Simulation summary

Q: What does DD-RSH-CAM give for trigonal ZnZrF6 (zinc hexafluorozirconate) (space group P-31c, #163)?
A: The calculated bandgap energy is 12.79 eV.

Task: estimate the hybrid DFT (HSE06) result for tetragonal LaCuSi (lanthanum copper silicide) (space group I41md, #109).
Answer: calculated bandgap energy 0.00 eV

Task: estimate the hybrid DFT (HSE06) result for orthorhombic Ce3CrN6 (cerium chromium nitride) (space group Cmc21, #36).
Answer: calculated bandgap energy 2.36 eV

Task: estimate the hybrid DFT (HSE06) result for monoclinic LiGa(BO3)(OH)·H2O (space group Cc, #9).
Answer: calculated bandgap energy 6.44 eV

Task: estimate the r2SCAN+rVV10 result for Cr2Ta2C3 (space group C2/m) (+3% biaxial strain in the (010) plane, other dimensions held).
Answer: calculated bandgap energy 0.00 eV

Task: estimate the hybrid DFT (HSE06) result for orthorhombic Sc4SeBr6 (space group Pbam, #55).
Answer: calculated bandgap energy 0.00 eV

Q: What does hybrid DFT (HSE06) give for Au3Sb (space group Cmcm)?
A: The calculated bandgap energy is 0.00 eV.

Q: What does DFT (PBEsol) give for trigonal barium disilicide (-2.25% (11-20) biaxial strain)?
A: The calculated bandgap energy is 0.00 eV.
In the lab, unstrained BaSi2 (Pnma) shows a band gap of 1.24 eV (diffuse reflectance).

Task: estimate the r2SCAN+D3(BJ) result for monoclinic Ba4SnGeBi4 (space group Cm, #8).
Answer: calculated bandgap energy 0.00 eV

Task: estimate the MS2 result for HfSnSe2Te2 (space group P3m1).
Answer: calculated bandgap energy 0.00 eV

Task: estimate the DFT (r2SCAN) result for MgS (space group R3m).
Answer: calculated bandgap energy 4.15 eV

Task: estimate the hybrid DFT (HSE06) result for alpha-Pt3Nb.
Answer: calculated bandgap energy 0.00 eV

Q: What does hybrid DFT (HSE06) give for orthorhombic CsGdZnTe3 (cesium gadolinium zinc telluride) (space group Cmcm, #63)?
A: The calculated bandgap energy is 2.11 eV.
Measurements on it find a band gap of 2.12 eV (orthorhombic, approximate).

Q: What does hybrid DFT (HSE06) give for MgInPuCl6 (space group P-31c)?
A: The calculated bandgap energy is 3.14 eV.

Q: What does hybrid DFT (HSE06) give for CsZrSe2F (space group P21/m)?
A: The calculated bandgap energy is 2.05 eV.

Task: estimate the HISS+SOC result for Rh2CuSn (space group P4/mmm).
Answer: calculated bandgap energy 0.00 eV

Q: What does hybrid DFT (HSE06) give for a substitutionally disordered alloy of CdGexSi1−xAs2 (x = 0.75) (space group I-42d, #122)?
A: The calculated bandgap energy is 0.75 eV.

Q: What does GW (G0W0@r2SCAN) give for CaPO3F·2H2O (space group P-1)?
A: The calculated bandgap energy is 9.06 eV.

Q: What does hybrid DFT (HSE06) give for triclinic C20H16CoN6O10 (space group P-1, #2)?
A: The calculated bandgap energy is 3.88 eV.

Task: estimate the r2SCAN+rVV10 result for TlAuSnTe2 (space group P2/c).
Answer: calculated bandgap energy 0.00 eV

Q: What does hybrid DFT (HSE06) give for a substitutionally disordered alloy of Bi2Te2Se0.6S0.4 (space group R-3m, #166)?
A: The calculated bandgap energy is 0.72 eV.

Task: estimate the r2SCAN+rVV10 result for monoclinic C14H8Cl4K2O5 (space group C2/c, #15).
Answer: calculated bandgap energy 3.82 eV

Q: What does DFT (r2SCAN) give for hexagonal CeAgPb intermetallic (space group P63mc, #186)?
A: The calculated bandgap energy is 0.00 eV.

Task: estimate the DFT (r2SCAN) result for hexagonal LaZnSi (lanthanum zinc silicide) (space group P63/mmc, #194).
Answer: calculated bandgap energy 0.00 eV

Task: estimate the hybrid DFT (HSE06) result for a thin (100)-oriented layer of TaV5C4 (tantalum vanadium carbide) (around 12 Å in thickness, indices relative to the ordered structure's axes, outermost V exchanged for W).
Answer: calculated bandgap energy 0.00 eV

Task: estimate the hybrid DFT (HSE06) result for Pb2PtO6 (space group Pnnm).
Answer: calculated bandgap energy 0.96 eV

Q: What does hybrid DFT (HSE06) give for orthorhombic RbCuH2 (rubidium copper hydride) (space group Fddd, #70)?
A: The calculated bandgap energy is 2.49 eV.

Task: estimate the evGW@r2SCAN result for KGaPH (space group P3m1).
Answer: calculated bandgap energy 3.57 eV

Task: estimate the hybrid DFT (HSE06) result for orthorhombic K2Ce2S5 (potassium cerium sulfide) (space group Cmce, #64).
Answer: calculated bandgap energy 1.46 eV

Task: estimate the DFT (r2SCAN) result for rhombohedral SrIrInGa intermetallic (space group R3m, #160).
Answer: calculated bandgap energy 0.00 eV

Q: What does hybrid DFT (HSE06) give for ZnWN2 (space group P63mc)?
A: The calculated bandgap energy is 0.39 eV.

Q: What does DFT (r2SCAN) give for hexagonal CuRhO2 (copper rhodium oxide) (space group P63/mmc, #194)?
A: The calculated bandgap energy is 1.00 eV.
Measurements on CuRhO2 (R-3m) find an optical gap of 1.9 eV (roughly, at an unstated temperature, by diffuse reflectance, on a powder).